Calculated properties

We ran r2SCAN on tetragonal AgZn2GaO4 (space group I-42m, No. 121) and found that its unit-cell edge length a is 4.840 Å, its unit cell dimension c is 8.589 Å, its D_calc is 6.146 g/cm³ and its mean nearest-neighbour distance is 1.942 Å. We ran PBEsol on tetragonal URh2Si2 (space group I4/mmm, No. 139) and found that its unit-cell edge length a is 3.962 Å, its unit cell dimension c is 10.01 Å, its D_calc is 10.56 g/cm³ and its mean nearest-neighbour distance is 2.496 Å. Experiment gives it a = 4.009 Å.